DFT-r2SCAN gives Ge6 Ta5 Ti5 (Amm2) a ΔH$_f$ of -0.57 eV per atom.

DFT-PBEsol predicts that Ag1 Au6 In2 (C2/m) has a ΔH$_f$ of -0.11 eV per atom.

r²SCAN+rVV10 gives Ag2 Br1 Hg1 I3 (Cm) a ΔH$_f$ of -0.32 eV per atom.

MS0 gives Pt2Ni2Ru3Rh (I4mm) (remark: doubtful: it includes the strain energy of another functional's geometry) a ΔH$_f$ of 0.01 eV per atom.

DFT-r2SCAN gives Ag4 P10 Sn1 (R3m) a ΔH$_f$ of -0.07 eV per atom.

DFT-r2SCAN gives Ga2 Pd1 Rh1 Ti2 (P$\bar{6}$m2) a ΔH$_f$ of -0.73 eV per atom.

DFT-r2SCAN predicts that Al1 Sr1 Y1 (Cmcm) has a ΔH$_f$ of -0.24 eV per atom.

DFT-r2SCAN predicts that orthorhombic Bi$_2$SiO$_5$ (Cmc2$_1$) has a ΔH$_f$ of -1.99 eV per atom.

HSE06+D3 predicts that Ag1 Cd1 Rb1 Te2 (Pnma) has a ΔH$_f$ of -0.63 eV per atom.

optB86b-vdW predicts that Na2 O7 Ti3 (P2$_1$/m) has a ΔH$_f$ of -2.94 eV per atom. Experiment gives it a formation enthalpy of -3489.5 kJ/mol (298 K).

r²SCAN+rVV10 gives C$_{18}$H$_{14}$Cl$_2$CoN$_2$ (P2/c) a ΔH$_f$ of -0.09 eV per atom.

r²SCAN+rVV10 gives Cr1 Nb2 Se6 (P$\bar{1}$) a ΔH$_f$ of -0.88 eV per atom.

r²SCAN+rVV10 predicts that Nd1 Rb2 S4 Tb1 (P2/m) has a ΔH$_f$ of -2.15 eV per atom.

optB86b-vdW gives Ga2 In1 (I4/mmm) (remark: doubtful: it includes the strain energy of another functional's geometry) a ΔH$_f$ of 0.04 eV per atom.

DFT-HSE06 gives Al2 As1 Ga4 P5 (P1) a ΔH$_f$ of -0.57 eV per atom.

B3LYP predicts that beta-Mo$_2$N has a ΔH$_f$ of -0.18 eV per atom. In the lab, Mo2N (I41/amd) shows a formation enthalpy of -81.89 kJ/mol (powder, 298 K, combustion calorimetry).

DFT-r2SCAN predicts that In2SnO5 (Pnma) has a ΔH$_f$ of -1.78 eV per atom.

rVV10 predicts that Cu4 K2 Li1 Na1 Se4 (C2/m) (remark: doubtful: it includes the strain energy of another functional's geometry) has a ΔH$_f$ of -0.66 eV per atom.

DFT-r2SCAN predicts that Hg2PdF6 (P42/mnm) has a ΔH$_f$ of -1.50 eV per atom.

r²SCAN+D3(BJ) predicts that Re1 S3 Ta1 Te1 (P3m1) has a ΔH$_f$ of -0.72 eV per atom.

r²SCAN+rVV10 gives Ag1 La4 Na3 Te8 (R$\bar{3}$m) (no spin) a ΔH$_f$ of -1.50 eV per atom.

r²SCAN+rVV10 gives ordered AgTe$_{0.5}$Se$_{0.5}$ (Cm) a ΔH$_f$ of -0.01 eV per atom.

DFT-r2SCAN gives La1 O6 Sr2 W1 (C2/m) a ΔH$_f$ of -3.02 eV per atom.

DFT-r2SCAN gives Ge1 Nb1 Pt1 (Pnma) a ΔH$_f$ of -0.58 eV per atom.